Simulation summary

LaOBr [P4/nmm], at 0.5 GPa / HSE06 hybrid DFT / calculated direct band gap 5.353 eV; vs experiment: LaOBr (P4/nmm) at ambient pressure: band gap = 5.35 eV (powder, diffuse reflectance)
monoclinic C₅H₅Cl₃Ti [P2₁/m, no. 11], under an applied pressure of 1 GPa / r2SCAN meta-GGA / calculated direct band gap 2.769 eV
cubic Mg₂RuH₆ [Fm3̄m, no. 225], under an applied pressure of 12 GPa / WC / calculated direct band gap 3.124 eV
rhombohedral Pb₅S₂Se₂Te [R3m, no. 160] / HLE16 / calculated direct band gap 1.459 eV
Mg3BN3 [P63/mmc], -1.5% uniaxial strain along [1-100] / DFT-LDA / calculated direct band gap 1.313 eV
tetragonal SrCaS₂ [P4/mmm, no. 123], under biaxial strain of +3% in the (001) plane / HSE06 hybrid DFT / calculated direct band gap 3.459 eV
rhombohedral Cs₃RhF₆ [R3̄, no. 148] / r2SCAN meta-GGA / calculated direct band gap 2.780 eV
tetragonal Li₄ZrS₄ [I4̄2m, no. 121] / DD-RSH-CAM / calculated direct band gap 5.220 eV